Computed values

SrAl₂O₄ (strontium monoaluminate) (C2, no. 5)
functional: r2SCAN meta-GGA
remark: signs depend on the cell's orientation
piezoelectric strain coefficient (d14): 0.8 pC/N
piezoelectric strain coefficient (d16): -14.0 pC/N
piezoelectric strain coefficient (d21): 2.2 pC/N
piezoelectric strain coefficient (d22): -8.7 pC/N
piezoelectric strain coefficient (d23): 1.9 pC/N
piezoelectric strain coefficient (d25): -2.9 pC/N

Zn₆Mg₆Ca (Immm, no. 71)
functional: r2SCAN meta-GGA
absorption of a small sphere in water (400 to 700 nm): 9.3 μm²/μm³
absorption of a small sphere in water (700 to 1350 nm): 2.4 μm²/μm³

Ag₄KCs₃O₄ (P1, no. 1)
functional: SevenNet-l3i5 (machine-learned potential)
remark: without LO-TO splitting
top optical phonon: 479 cm-1

Ba₂SrNBi (P4/mmm, no. 123)
functional: PET-MAD-S 1.6+D3(BJ) (machine-learned potential)
lowest optical phonon at the zone centre (negative if imaginary): 37.80 cm⁻¹

CrCl₃·6H₂O (C2/c, no. 15)
functional: r2SCAN+U+rVV10
net moment: 0.14 μB/atom

gamma-YPS, Zr on the Y site, growth conditions giving the lowest defect formation energy
functional: r2SCAN with HSE06 band edges
formation energy with Fermi level at valence band top (charge +1): -3.72 eV
formation energy with Fermi level at valence band top (charge 0): 1.59 eV
formation energy with Fermi level at valence band top (charge -1): 8.08 eV

film of cubic triiron silicide (110) on monoclinic Bi₂In₄S₉(001)
functional: r2SCAN+rVV10
remark: this method failed a lab check: work of separation
work of separation: 1.92 J/m²

L10 MnGa (P4/mmm), at 600 K
functional: r2SCAN meta-GGA
cubic forces at classical thermal displacements percent of harmonic: 25
four phonon percent of heat carrying phonons scattering: 26
tunnelling percent of conductivity: 2

Al₃Pd₂Ba (P6/mmm, no. 191)
functional: PET-OMAD-S (machine-learned potential)
bulk modulus: 85 GPa

PdCo₃ (P6₃/mmc, no. 194)
functional: r2SCAN meta-GGA
calculated band gap: 0.00 eV

ReMoTiS₆ (P3m1, no. 156), P = 1 GPa
functional: r2SCAN+rVV10
change in volume: -2.165 %

AuNi₄La (F4̄3m, no. 216)
functional: r2SCAN meta-GGA
states at Fermi level with spin-orbit coupling: 0.81 per eV per atom

trigonal diindium trisulfide (P3̄m1, no. 164)
functional: HSE06+D3
volume: 21.7 Å³/atom
measured: In2S3 (R-3c): volume = 21.83 Å³/atom (diffraction)

K5CmO5 (C2/m)
functional: HSE06 hybrid DFT
calculated least direct gap: 1.57 eV
calculated band gap with spin-orbit coupling: 1.62 eV

NpRbGeO₅ (C2/c, no. 15)
functional: r2SCAN meta-GGA
energy above hull: 65 meV/atom
cohesive energy: 5.41 eV/atom
density: 6.05 g/cm³
formation energy with spin-orbit coupling: -2.532 eV/atom

NiSeO2 (P1)
functional: r2SCAN+U
energy of formation: -0.67 eV/atom

InZnF₃ (Pm3̄m, no. 221)
functional: r2SCAN meta-GGA
gap slope with pressure: -13.5 meV/GPa
calculated gap slope with log volume: 1.16 eV
calculated least direct gap slope with log volume: 0.55 eV
hydrostatic bulk modulus: 85.8 GPa

CaLa4N4 (I4/m)
functional: r2SCAN meta-GGA
resistivity times mean free path along worst axis: 41.9 ×10⁻¹⁶ Ω m²
spin polarisation of current: -1 %

Pu₂NaK₃O₆ (C2/c, no. 15)
functional: r2SCAN+U
volume: 16.4 Å³/atom

VAuTlCl₆ (P1, no. 1)
functional: r2SCAN+U+rVV10 shifted to the HSE06 gap
refractive index at long wavelengths: 2.23
electronic permittivity: 4.99
refractive index at 589 nm: 2.27
birefringence at long wavelengths: 0.353
birefringence at 589 nm: 0.411
onset of direct absorption at 1 per μm: 1.81 eV

SrSeO₃ (strontium selenite) (Pnma, no. 62), negative charge carriers (e⁻)
functional: r2SCAN with spin–orbit coupling
highest power factor over relaxation time (300 K): 16 ×10¹⁰ W/(m K² s)
highest power factor over relaxation time (600 K): 26 ×10¹⁰ W/(m K² s)
highest power factor over relaxation time (900 K): 34 ×10¹⁰ W/(m K² s)

Ag3PdSc3O8 (C2/m)
functional: r2SCAN meta-GGA
electrons per atom (filled shells, O 2p): 5.0
band centre from the valence band top (filled shells, O 2p): -2.98 eV

NaOH·H2O (Pbca)
functional: r2SCAN+rVV10
mean on site force constant (Na): 61 N/m
mean on site force constant (O): 403 N/m
mean on site force constant (H): 233 N/m

SrAl₄O₇ (strontium dialuminate) (C2/c, no. 15), +1% isotropic strain within the (001) plane
functional: DFT (PBEsol)
lowest optical phonon at the zone centre (negative if imaginary): 99.39 cm⁻¹
mean electronic relative permittivity: 2.836
long-wavelength refractive index (mean over directions): 1.684
measured: unstrained SrAl4O7 (C2/c): refractive index = 1.623 (at 589 nm, middle principal value)

TiGe₂ (titanium digermanide), slab cut parallel to the (0001) plane, with a thickness of about 11 Å
functional: HSE06 hybrid DFT
density of states within about 0.2 eV of the Fermi level: 0.417 states/eV per atom

MgGeN2 (I-42d), Ge on Mg's site, in equilibrium with the phases into which the crystal would decompose
functional: r2SCAN with HSE06 band edges
formation energy with Fermi level in mid gap: 1.62 eV

CoHfSi (Pnma, no. 62)
functional: r2SCAN meta-GGA
shear modulus: 106 GPa
Young's modulus: 265 GPa

SnFeLaSrO₆ (Pc, no. 7), (111)-oriented surface
functional: r2SCAN+U
surface energy: 1.26 J/m2

Al₆PAs₅ (R3, no. 146)
functional: DFT (PBEsol)
hole mass (harmonic mean over directions): 0.314 m_e
median energy of the optical transitions: 4.276 eV

MgAs2O6 (P-31m), -2.4% uniaxial strain along [11-20]
functional: DFT (PBEsol)
lowest optical phonon at the zone centre (negative if imaginary): 189.2 cm⁻¹

HgAuCu (F4̄3m, no. 216)
functional: r2SCAN+rVV10, from the Fermi surface
mean plasma frequency: 8.24 eV

YLuC3N6 (Cm)
functional: HSE06+BSE
remark: doubtful
binding energy of the lowest direct exciton: 0.798 eV
energy of the lowest bright exciton: 3.038 eV